Shear modulus: calculated and measured

Si2ON2 (Cmc21): calculated: PBE 93.94 GPa; LDA 94.3 GPa; PBE0 102 GPa; PBEsol 92.76 GPa; HSE06 102 GPa | experiment: 100 GPa (ceramic, extrapolated to zero porosity, MgO additive, ultrasonic phase comparison)
FeCr2O4 (Fd-3m): calculated: HSE06 69.1 GPa; LDA 58.8 GPa; PBE 60.1 GPa; r2SCAN 64.8 GPa; PBE0 69.2 GPa | experiment: 104.9 GPa (chromite, spinel, single crystal, 298 K)
corundum-type Ti2O3: calculated: LDA 92.4 GPa; PBEsol 89 GPa; HSE06 110 GPa; PBE 86.8 GPa; PBE0 78.1 GPa | experiment: 94.5 GPa; 93.92 GPa (α-Al2O3 type, 300 K, Hill average of single-crystal constants, ultrasonic pulse); 94.51 GPa (α-Al2O3 type, 296 K, Hill average of single-crystal constants, ultrasonic pulse)
rock-salt LiI: calculated: r2SCAN 13.92 GPa; HSE06 12.9 GPa; PBEsol 15.06 GPa; LDA 17.15 GPa; PBE0 13.1 GPa | experiment: 10.89 GPa (NaCl structure, polycrystal, 298 K, Voigt-Reuss-Hill average of single-crystal constants, from single-crystal elastic constants)
quartz (SiO2) (P3221): calculated: Vashishta (force field) 27.35 GPa; LDA 34.33 GPa; PBE 42.4 GPa; r2SCAN 44 GPa; PBEsol 39.49 GPa | experiment: 45 GPa (quartz)
zinc-blende CuCl: calculated: PBEsol 10.23 GPa; PBE 10.35 GPa; HSE06 11.3 GPa; r2SCAN 9.23 GPa; PBE0 11.2 GPa | experiment: 8.9 GPa; 8.78 GPa (zincblende, Hill average from single-crystal stiffnesses, ultrasonic pulse)
orthorhombic SrRuO3: calculated: PBEsol 80 GPa; r2SCAN 77.3 GPa | experiment: 60.1 GPa (sound velocities)
SrMoO3 (Pm-3m): calculated: LDA 90 GPa | experiment: 70 GPa (cubic perovskite)
rock-salt NaF (Fm-3m): calculated: PBEsol 31.99 GPa; HSE06 32.6 GPa; LDA 37.08 GPa; r2SCAN 35.5 GPa; PBE0 32.6 GPa | experiment: 31.4 GPa (298 K, ultrasonic pulse superposition)
CsCl-type TmZn: calculated: r2SCAN 41.5 GPa; PBEsol 36.9 GPa; PBE 35.5 GPa; PBE0 44.4 GPa; HSE06 42.2 GPa | experiment: 38.1 GPa (single crystal, 300 K, Hill average of measured single-crystal elastic constants)
ScAlO3 perovskite (Pnma): calculated: PBE 115 GPa; PBEsol 123 GPa; PBE0 131 GPa; LDA 132 GPa; r2SCAN 132 GPa | experiment: 140 GPa (perovskite, isotropic aggregate)
3C-GaP: calculated: PBE0 58.1 GPa; PBE 51.2 GPa; PBEsol 53.17 GPa; r2SCAN 57.9 GPa; LDA 56.39 GPa | experiment: 56.5 GPa; 55.3 GPa (isotropic average of measured elastic constants); 58 GPa (zincblende, isotropic polycrystal average); 56 GPa (polycrystal, 298 K)
gamma′-Ni3Al (Pm-3m): calculated: PBE 85.79 GPa; PBE0 90.9 GPa; HSE06 86.12 GPa; LDA 95.6 GPa; PBEsol 95.92 GPa | experiment: 77 GPa (γ', polycrystalline average); 77.3 GPa (L1_2); 77.8 GPa (L1_2)
L21 Cu2MnAl: calculated: r2SCAN 54 GPa; PBEsol 50 GPa | experiment: 50.9 GPa (300 K, Hill average of the elastic constants measured by Michelutti et al.)
Ca5In2Sb6 (Pbam): calculated: r²SCAN+rVV10 24 GPa | experiment: 21.9 GPa (speed of sound)
C40 VSi2: calculated: PBEsol 156 GPa; PBE 148.4 GPa; PET-OMat-S (machine-learned potential) 134.4 GPa; LDA 164.5 GPa; r2SCAN 163 GPa | experiment: 147.9 GPa (single crystal, Hill average of measured single-crystal elastic constants)